crystal	symmetry	system	theory	remark	result	experiment
rubidium thallium oxide Rb$_{3}$TlO$_{3}$	C2/m	-	r²SCAN+rVV10	-	formation energy per atom -1.25 eV/atom	-
silver aluminum sulfide AgAlS$_{2}$	P3m1	uniaxial strain ∥ [0001]: -0.75%	DFT-PBEsol	-	bulk modulus B 90 GPa	-
potassium europium oxide KEuO$_{2}$	R-3m	-	DFT-HSE06	-	site magnetic moment (max.) 5.92 μB; magnetization 1.04 T; energy advantage of parallel spin alignment over the best alternative arrangement 0.0 meV per magnetic atom	-
lanthanum iron silicide LaFe$_{2}$Si$_{2}$	I4/mmm	-	DFT-r2SCAN	-	mass density 5.94 g/cm³; formation energy with respect to competing phases 26 meV atom⁻¹; E$_{coh}$ per atom 5.00 eV/atom; electronic DOS g(E$_{F}$) 0.53 per eV per atom	-
ordered Hf$_{0.5}$Zr$_{0.5}$N	R3m	-	rVV10	-	mean atomic volume 15.3 Å³ per atom	-
Cs2PbI2Cl2	I4/mmm	-	DFT-PBE	-	mass density 4.10 g/cm³; formation energy with respect to competing phases -7 meV atom⁻¹; E$_{coh}$ per atom 2.87 eV/atom	-
BaPdS2	Cmcm	-	DFT-r2SCAN	-	formation energy per atom -1.44 eV/atom	-
delafossite CuScO2	R-3m	-	DFT-PBEsol	doubtful	orientation-averaged linear thermal expansion coefficient α$_{L}$(300 K) 2.168 10⁻⁶/K	-
LuTe	P-6m2	-	r²SCAN+rVV10	-	mean atomic volume 27.2 Å³ per atom	LuTe (Fm-3m): volume 26.48 Å³/atom (diffraction)
ordered Ga$_{0.5}$Al$_{1.5}$O$_{3}$	R3	-	DFT-r2SCAN	-	directionally averaged hole effective mass (harmonic mean) 1.818 m₀	-
BiSn$_{3}$Se$_{4}$Br	Cm	-	derived from perturbation theory for the dielectric response (r²SCAN)	-	highest principal index of refraction 4.57; mean Born dynamical charge on Bi 6.12 e	-
magnesium zinc oxide Mg$_{2}$ZnO$_{3}$	P-6m2	uniaxial strain ∥ [1-100]: -1.2%	DFT-PBE	-	static relative permittivity 10.6	-
aluminum phosphide AlP	Imm2	Ge-for-P substitution, +0.8% biaxial strain in the (110) plane, 1/16 doping	DFT-PBE	-	ΔE$_{sub}$ 2.42 eV	-
Mo	Im-3m	+0.8% biaxial strain in the (001) plane	spline MEAM (force field)	-	energy relative to the unstrained structure 2.963 meV atom⁻¹; half-trace of the in-plane stress tensor (compression negative) 3.716 GPa	-
Bi3O2SCl3	P4mm	gap: HSE06, wavelength: 589, thickness: 500	r²SCAN+rVV10	-	computed Kane parameter E$_{p}$ for the transition across the lowest direct bandgap 1.93 eV	-
Ag$_{3}$AsO$_{4}$	P-43n	-	DFT-HSE06	-	magnetic moment per atom 0.00 Bohr magnetons per atom	-
Be$_{11}$C$_{4}$N$_{2}$	R-3m	-	r²SCAN+rVV10	-	mean atomic volume 7.1 Å³ per atom	-
yttrium iridium silicide YIr$_{2}$Si$_{2}$	P4/nmm	-	DFT-PBE	-	formation energy per atom -1.06 eV/atom	-
Ni2SbTe2	R3m	-	r²SCAN+rVV10	-	mass density 7.70 g/cm³; E$_{coh}$ per atom 3.80 eV/atom; electronic DOS g(E$_{F}$) 0.464 per eV per atom	-
TiO2-II	Pbcn	-	DFT-PBE	-	structural energy difference relative to the P21/c form -37.30 meV atom⁻¹	-
barium iridium germanide BaIrGe$_{3}$	I4mm	-	DFT-r2SCAN	-	mass density 8.53 g/cm³; formation energy with respect to competing phases -20 meV atom⁻¹; E$_{coh}$ per atom 4.72 eV/atom; electronic DOS g(E$_{F}$) 0.34 per eV per atom	-
hafnium zirconium niobium nitride Hf$_{4}$ZrNbN$_{6}$	P3m1	(0001)-plane biaxial strain: -3%	DFT-PBE	-	density of states N(E) averaged over approximately E$_{F}$ ± 0.4 eV 0.310 states/eV per atom; energy relative to the unstrained structure 32.29 meV atom⁻¹; half-trace of the in-plane stress tensor (compression negative) -15.48 GPa	-
Ni-Ag-Al compound NiAgAl	I4mm	using the NiCuAl cell parameters	DFT-PBEsol	-	ρ$_{0λ}$ within the basal plane 6.847 10⁻¹⁶ Ω m²; out-of-plane (c-axis) ρλ product 8.646 10⁻¹⁶ Ω m²	-
NbSe$_{2}$Br$_{2}$	C2/m	-	r²SCAN+rVV10	-	computed Kane parameter E$_{p}$ for the transition across the lowest direct bandgap 0.05 eV	-